Calculated properties

1. MgFeIr2 in P4/mmm: r2SCAN magnetisation 0.88 T, spin polarisation at Fermi level 59 %
2. shortite Na2Ca2(CO3)3: r2SCAN electronic permittivity 2.46, ionic permittivity 4.49, refractive index 1.57, birefringence 0.038, reflectance below the gap 0.049, electronic polarisability 15.1 Å³ per formula unit [experiment: refractive index = 1.555 (shortite, at 589 nm, single listed index)]
3. SrCaGe2N4 in I-4: r2SCAN largest longitudinal e 1.39 C/m², largest longitudinal d 16.1 pC/N, largest shear d 69.7 pC/N, size of hydrostatic d 0.0 pC/N, largest longitudinal g 93.6 mV m/N, largest thickness coupling k2 6.5 %
4. Ba2SrCaCu in P4/mmm: r2SCAN field gradient Vzz (Ba) -5.30 ×10²¹ V/m², field gradient's asymmetry (Ba) 0.33, quadrupole coupling size (Ba) 30.2 MHz, highest NQR line (Ba) 15.4 MHz, field gradient Vzz (Sr) -0.19 ×10²¹ V/m², field gradient's asymmetry (Sr) 0.00
5. MgAlInGeO6 in R3, keeping the MgAlInSnO6 lattice: PBE0 computed smallest direct gap 5.076 eV
6. KCu4AsS4 in P2_1: MS2 volume 19.1 Å³ per atom [experiment: volume = 19.65 Å³/atom (293 K, diffraction)]
7. Mn2V3O8 in C2/m, at 300 K: r2SCAN+U median free path (heat carriers) 29 nm, median speed (heat carriers) 3.9 km/s, median lifetime (heat carriers) 6.4 ps
8. Ca2Pd2Bi3 in C2/m: r2SCAN+rVV10 resistivity times mean free path along worst axis 26.9 ×10⁻¹⁶ Ω m²